When Na2Ti2Si2O9 (Pbcn) is measured, the volume is 11.01 Å³/atom (diffraction). We ran r2SCAN+U on Na2Ti2Si2O9 (Pbcn) and found that its volume is 11.0 Å³ per atom.
We ran r2SCAN+rVV10 on ThSnCl6 (P-31c) and found that its field gradient Vzz (Th) is -2.68 ×10²¹ V/m², its field gradient's asymmetry (Th) is 0.00, its quadrupole coupling size (Th) is 201 MHz, its highest NQR line (Th) is 60.4 MHz, its field gradient Vzz (Sn) is -0.39 ×10²¹ V/m² and its field gradient's asymmetry (Sn) is 0.00.
When Ag1 Cu2 Ge1 S4 (I4̄2m, No. 121) is calculated with r2SCAN, the field gradient Vzz (Ge) is -1.20 ×10²¹ V/m², the field gradient's asymmetry (Ge) is 0.00, the quadrupole coupling size (Ge) is 5.67 MHz, the highest NQR line (Ge) is 0.944 MHz, the field gradient Vzz (S) is 12.0 ×10²¹ V/m² and the field gradient's asymmetry (S) is 0.10.
We ran r2SCAN on intermetallic TaTiNbMo₃ (P2/c, No. 13) (2 + 2 superlattice) and found that its volume is 16.5 Å³ per atom.
When the hafnium selenide Hf₃Se₂ (I4/mmm, No. 139) is calculated with r2SCAN, the plasma energy is 3.5 eV, the root mean square Fermi speed is 0.60 ×10⁶ m/s, the states of both spins at Fermi level is 0.29 per eV per atom, the electron phonon coupling lambda is 0.28, the transport electron phonon coupling is 0.33 and the phonon energy below which half of the transport coupling lies is 10 meV.
We ran r2SCAN on S1 Sc2 Se2 (Immm, No. 71) and found that its electron Frohlich coupling is 0.960, its electron polaron binding is 39 meV, its electron polaron mass is 0.57 m_e, its hole Frohlich coupling is 0.810, its hole polaron binding is 33 meV and its hole polaron mass is 0.40 m_e.
We ran HSE06 on Se substituting for As (next to 4 Al) in Ga3Al2As3Sb2 (C2) (1 in 9) and found that its computed widest gap near the Fermi level is 0.790 eV and its computed gap between filled and empty levels is 0.000 eV.
When intermetallic MgAg₄Ga (P4/mmm, No. 123) is calculated with r2SCAN, the absorption of a small sphere in water (400 to 700 nm) is 15 μm²/μm³ and the absorption of a small sphere in water (700 to 1350 nm) is 2.2 μm²/μm³.
When YNiAl (P-62m) is calculated with r2SCAN, the states at the Fermi level is 0.78 per eV per atom.
We ran r2SCAN+U on the barium chromium hafnium oxide Ba₃CrHf₂O₉ (C2/m, No. 12) and found that its distance to the next valence band of its spin is 0.01 eV.
When the zirconium iron germanide ZrFe₆Ge₆ (P6/mmm, No. 191) is calculated with r2SCAN, the mean phonon frequency is 192 cm-1, the Debye temperature of the mean phonon frequency is 369 K, the widest phonon gap is 0 cm-1, the zero point energy is 35.7 meV/atom and the isochoric specific heat at 298 K is 0.348 J/(g K).
Experimentally, HgSe (zinc blende, F-43m) at ambient pressure has a hole mass of 0.78 m_e. When cinnabar-type HgSe (at 0.5 GPa) is calculated with LDA, the hole mass (harmonic mean over directions) is 0.721 m_e.